Calculations on SrMgHgAs2 (P3m1) with r²SCAN yield a V/N of 25.4 Å³ per atom.
With r²SCAN, we obtain for Cr3Fe3GeAs2 (P-62m) a V/N of 14.2 Å³ per atom.
Calculations on CsTbCdCl6 (P312) with r2SCAN+rVV10 yield a V/N of 34.4 Å³ per atom.
Calculations on Pt4Pd5Au3 (Cm) with PBEsol yield a V/N of 15.3 Å³ per atom.
With PBEsol, we obtain for BaCuAs (Cmcm) a V/N of 28.7 Å³ per atom.
With r²SCAN, we obtain for BaMgPb (P4/nmm) a V/N of 34.1 Å³ per atom.
Calculations on Hf3NbC2N2 (P4mm) with MACE-MPA-0 (machine-learned potential) yield a V/N of 11.9 Å³ per atom.
With PBEsol, we obtain for Li2TlAsS4 (I-42m) a V/N of 21.7 Å³ per atom.
Calculations on ScZr2Pt2 (P4/mbm) with r²SCAN yield a V/N of 19.9 Å³ per atom.
Calculations on Ni5Al3 (Pbam) with MACE-MPA-0 (machine-learned potential) yield a V/N of 11.7 Å³ per atom.
With r2SCAN+rVV10, we obtain for Cs4Rb3NaCl8 (R-3m) a V/N of 36.4 Å³ per atom.
With r2SCAN+rVV10, we obtain for Ba2Zn2Bi2O (P63/mmc) a V/N of 27.3 Å³ per atom.
Calculations on NbVPd2 (P4/mmm) with optB88-vdW yield a V/N of 15.3 Å³ per atom.
Calculations on D022 TaAl3 (I4/mmm) with MS2 yield a V/N of 15.6 Å³ per atom. In the lab, it shows a volume of 15.75 Å³/atom (293 K, diffraction).
With r²SCAN, we obtain for ZrPd2Pt5 (Fmmm) a V/N of 15.7 Å³ per atom.
With r²SCAN, we obtain for TaNbAsO7F (Amm2) a V/N of 11.2 Å³ per atom.
Calculations on Ra2ThS4 (Pbam) with r2SCAN+rVV10 yield a V/N of 32.1 Å³ per atom.
With PET-OMat-S (machine-learned potential), we obtain for SrTiF5 (C2/c) (at 6 GPa) a V/N of 13.7 Å³ per atom.
With r²SCAN, we obtain for Sr2SnF8 (Cm) a V/N of 13.4 Å³ per atom.
With r²SCAN, we obtain for Tl3In5Se8 (P422) a V/N of 28.7 Å³ per atom.
With GFN1-xTB (tight binding), we obtain for Si5Ge4Sn (Imm2) (at 6 GPa) a V/N of 22.2 Å³ per atom.
Calculations on Ba3Lu2Y2O9 (R3) with r²SCAN yield a V/N of 16.6 Å³ per atom.
With r²SCAN, we obtain for Mg2NiBeGe2 (P-4m2) a V/N of 15.3 Å³ per atom.
Calculations on CrTeS (P3m1) with r2SCAN+rVV10 yield a V/N of 22.0 Å³ per atom.